Computed values

ZnMnO2 [Pna21] by hybrid DFT (HSE06) -> theoretical least direct gap 2.22 eV
cubic Sm$_2$O$_3$, treated as non-magnetic by hybrid DFT (HSE06) (remark: 4f levels left out) -> theoretical least direct gap 5.32 eV [measured: Sm2O3 (cubic, Ia-3): band gap 5.0 eV]
Bi1 O8 P2 Y1 [I$\bar{4}$m2, no. 119] by hybrid DFT (HSE06) -> theoretical least direct gap 6.26 eV, theoretical band gap with spin-orbit coupling 4.98 eV, density 5.39 g/cm³, energy above competing phases 24 meV/atom
Ba3 La1 Lu1 S6 [R$\bar{3}$c, no. 167] by hybrid DFT (HSE06) -> theoretical least direct gap 3.19 eV, theoretical band gap with spin-orbit coupling 3.09 eV
F5 O1 Rb2 V1 [I4mm, no. 107] by hybrid DFT (HSE06) -> theoretical least direct gap 4.99 eV, theoretical band gap with spin-orbit coupling 4.93 eV
Rb2HgGeBr6 [R-3] by hybrid DFT (HSE06) -> theoretical least direct gap 1.93 eV, theoretical band gap with spin-orbit coupling 0.97 eV, theoretical least direct gap with spin-orbit coupling 1.91 eV
C1 Si1 [P6$_3$mc, no. 186] by hybrid DFT (HSE06) -> theoretical least direct gap 4.08 eV, theoretical band gap with spin-orbit coupling 2.87 eV [measured: C1 Si1 (cubic, F-43m): smallest direct gap 6.0 eV (300 K); C1 Si1 (α, P63mc): band gap 2.99 eV (300 K, indirect)]
As2 Zn3 [Cmcm, no. 63] by r2SCANh -> theoretical least direct gap 1.11 eV, density 5.74 g/cm³, energy above competing phases 50 meV/atom [measured: As2 Zn3 (I41/acd): band gap 1.0 eV; As2 Zn3 (tetragonal): density 5.528 g/cm³]
BaSr2Fe2N4 [Immm] by hybrid DFT (HSE06) -> theoretical least direct gap 1.54 eV
Ba2 O5 Te2 [Pm, no. 6] by hybrid DFT (HSE06) -> theoretical least direct gap 1.77 eV, theoretical band gap with spin-orbit coupling 1.52 eV, theoretical least direct gap with spin-orbit coupling 1.81 eV
AuCr(SO4)2 [C2/m] by hybrid DFT (HSE06) -> theoretical least direct gap 3.53 eV, theoretical band gap with spin-orbit coupling 3.24 eV
AgCrHfS4 [P2] by hybrid DFT (HSE06) -> theoretical least direct gap 2.11 eV, theoretical band gap with spin-orbit coupling 1.91 eV
H1 I1 Pb1 Se1 [P6$_3$mc, no. 186] by r2SCAN+rVV10 -> theoretical least direct gap 2.76 eV, theoretical band gap with spin-orbit coupling 1.38 eV
ordered GeAs$_{1.5}$P$_{0.5}$ [Pmm2, no. 25] by hybrid DFT (HSE06) -> theoretical least direct gap 1.66 eV, density 4.29 g/cm³, energy above competing phases 30 meV/atom
Er2TeS2 [Pnma] by hybrid DFT (HSE06) (remark: 4f levels left out) -> theoretical least direct gap 0.65 eV
BaSr2CaS4 [P2/m] by hybrid DFT (HSE06) -> theoretical least direct gap 3.26 eV, theoretical band gap with spin-orbit coupling 3.22 eV
Pu1 Rb1 Te2 [R$\bar{3}$m, no. 166] by hybrid DFT (HSE06) -> theoretical least direct gap 1.98 eV
Ba16 Hf8 S35 [C2, no. 5] by hybrid DFT (HSE06) -> theoretical least direct gap 1.05 eV
Ag2 Al6 F34 Sr7 [C2/m, no. 12] by DFT (r2SCAN) -> theoretical least direct gap 3.79 eV
Ca1 Fe1 O6 Si2 [C2/c, no. 15] by rVV10 -> theoretical least direct gap 0.25 eV
Ba1 Ge1 Rb2 Te4 [I$\bar{4}$2m, no. 121] by hybrid DFT (HSE06) -> theoretical least direct gap 1.49 eV
Cd1 Cl6 Cs1 Ru1 [C2, no. 5] by r2SCAN+rVV10 -> theoretical least direct gap 0.61 eV
Ba4 Cd3 Li2 P6 [Cmcm, no. 63] by r2SCAN+rVV10 -> theoretical least direct gap 0.77 eV
O3 Se1 Zn1 [Pbca, no. 61] by B3LYP -> theoretical least direct gap 5.97 eV